Simulation summary

compound & symmetry & case & method & result & observed \\
\hline
AuNaTe3U & Cmcm & - & r²SCAN+rVV10 & computed smallest valence-to-conduction band separation at the same k-point 0.59 eV; computed fundamental gap including spin–orbit effects 0.40 eV & - \\
KTl2MnCl6 & P-1 & - & HSE06 & computed smallest valence-to-conduction band separation at the same k-point 1.88 eV; computed fundamental gap including spin–orbit effects 1.79 eV & - \\
Cr2Mn3NiO24P6 & P1 & - & HSE06 & computed smallest valence-to-conduction band separation at the same k-point 2.04 eV & - \\
F6Rb3Y & Fm-3m & - & HSE06 & computed smallest valence-to-conduction band separation at the same k-point 7.93 eV & - \\
Se4SiSr2 & Ama2 & - & HSE06 & computed smallest valence-to-conduction band separation at the same k-point 3.43 eV; computed fundamental gap including spin–orbit effects 3.40 eV & - \\
BaSrZnSe3 & Pnma & - & HSE06 & computed smallest valence-to-conduction band separation at the same k-point 2.78 eV; computed fundamental gap including spin–orbit effects 2.66 eV; computed minimum direct band gap with spin-orbit coupling 2.66 eV & - \\
BaCuS3Y & Cmcm & - & HSE06 & computed smallest valence-to-conduction band separation at the same k-point 2.37 eV; computed fundamental gap including spin–orbit effects 2.11 eV & - \\
Ba3InLaP4 & P-43n & - & HSE06 & computed smallest valence-to-conduction band separation at the same k-point 1.40 eV; theoretical density 4.66 g/cm3; ΔE vs. competing phases 95 meV per atom & - \\
Tl2Cd2(SO4)3 & P213 & - & RPBE & computed smallest valence-to-conduction band separation at the same k-point 3.67 eV & - \\
PtGeS & Pca21 & - & GW (G₀W₀@r²SCAN) & computed smallest valence-to-conduction band separation at the same k-point 2.02 eV; Z(VBM) 0.78; quasiparticle residue at the bottom of the conduction band 0.78; computed minimum direct band gap with spin-orbit coupling 1.99 eV & - \\
Bi4CsTe6 & C2/m & - & r²SCAN+rVV10 & computed smallest valence-to-conduction band separation at the same k-point 0.56 eV; computed fundamental gap including spin–orbit effects 0.00 eV & band gap = 0.08 eV (approximate) \\
CuF7Rb3 & P4/mbm & - & HSE06 & computed smallest valence-to-conduction band separation at the same k-point 0.57 eV & - \\
HgNp2Cl6 & C2/m & - & HSE06 & computed smallest valence-to-conduction band separation at the same k-point 3.48 eV & - \\
AsCaZn & C2/m & - & r2SCAN & computed smallest valence-to-conduction band separation at the same k-point 0.74 eV & - \\
Mg3MnS4 & P-43m & - & HSE06 & computed smallest valence-to-conduction band separation at the same k-point 3.99 eV & - \\
Ba3O7Sr4 & R-3m & - & HSE06 & computed smallest valence-to-conduction band separation at the same k-point 4.05 eV & - \\
CrGeSe3Tl & P2_1/m & - & HSE06 & computed smallest valence-to-conduction band separation at the same k-point 0.75 eV & - \\
C10H8CoN2O6V2 & P-1 & - & HSE06 & computed smallest valence-to-conduction band separation at the same k-point 3.22 eV & - \\
BrGeTe & C2/m & - & r²SCAN+rVV10 & computed smallest valence-to-conduction band separation at the same k-point 1.28 eV; computed fundamental gap including spin–orbit effects 0.89 eV & - \\
KCuCl2F & I4/mcm & - & HSE06 & computed smallest valence-to-conduction band separation at the same k-point 3.26 eV & - \\
Li2S & P6_3/mmc & - & HSE06+D3 & computed smallest valence-to-conduction band separation at the same k-point 4.87 eV; theoretical density 1.78 g/cm3; ΔE vs. competing phases 184 meV per atom & Li2S (Fm-3m): density = 1.7 g/cm³ \\
spinel HgIn2S4 & - & - & r²SCAN+D3 & computed smallest valence-to-conduction band separation at the same k-point 1.28 eV & smallest direct gap = 1.75 eV (optical reflection) \\
Br9Rb3Sb2 & P-3m1 & lattice parameters and atomic positions from r2SCAN+rVV10 & HSE06 & computed smallest valence-to-conduction band separation at the same k-point 2.33 eV & optical gap = 2.48 eV \\
LuO6Sr2U & Fm-3m & - & HSE06 & computed smallest valence-to-conduction band separation at the same k-point 3.75 eV & - \\